First-principles data

## K2Cd2O3 in P2_1/c
r2SCAN meta-GGA results
ε∞: 4.18
lowest zone-centre optical mode frequency: 24 cm-1
maximum phonon frequency ω_max at Γ (with NAC): 587 cm-1

## B2C in Cm
HSE06 hybrid DFT results
magnetization M: 0.00 Bohr magnetons per atom

## In2Te5 in Cmc2_1, free-standing 2D crystal, thickness of 2 layers
PET-MAD-S 1.6+D3(BJ) (machine-learned potential) results
cleaving energy: 0.32 J m⁻²

## xenotime-type ScPO4
r²SCAN, of the electrons alone, at long wavelengths results
birefringence δ: 0.123
refractive index: 1.885

## c-BN, (110) in-plane biaxial strain of -2%
DFT (PBEsol) results
CBM effective mass: 0.38 m_e

## Li2CaIr2 in I4/mmm
r2SCAN meta-GGA results
computed bandgap: 0.00 eV

## D022 NbAl3
vdW-DF-cx results
volume per atom: 15.9 A^3/atom

## HgBeGeSe4 in I-4
AMSET in r²SCAN with spin-orbit coupling results
hole mobility at 300 K (AMSET): 56 cm²/Vs
maximum p-type power factor at 300 K from AMSET: 6.4 μW/(cm K²)
AMSET-predicted Seebeck coefficient α at nh = 10¹⁹ cm⁻³ and T = 300 K: 183 uV/K

## GaP
HSE06 hybrid DFT results
computed min. direct gap: 2.887 eV
experimental value: smallest direct gap 2.78 eV (E0 end point of the alloy series)

## Ni2FeOsO6 in R3
r²SCAN+U results
volume per atom: 10.2 A^3/atom

## Ag2GeF6 in P-31m
HSE06 hybrid DFT results
computed bandgap: 3.56 eV

## Ti2MoIn in F-43m
r2SCAN meta-GGA results
crystallographic density Dx: 7.20 g/cc
atomization energy per atom: 4.34 eV/atom
N(EF): 0.81 per eV per atom

## TaWMo2 in Fm-3m
PET-OMAD-S (machine-learned potential) results
compression modulus: 253 GPa

## HfMoCN in P3m1
PW91 results
E_form: -0.65 eV/atom

## Gd2SnS5 in Pbam
r²SCAN+rVV10 results
magnetization M: 0.00 Bohr magnetons per atom

## Ga2AlAs2Sb in I-4m2
DFT (PBEsol) results
compression modulus: 63 GPa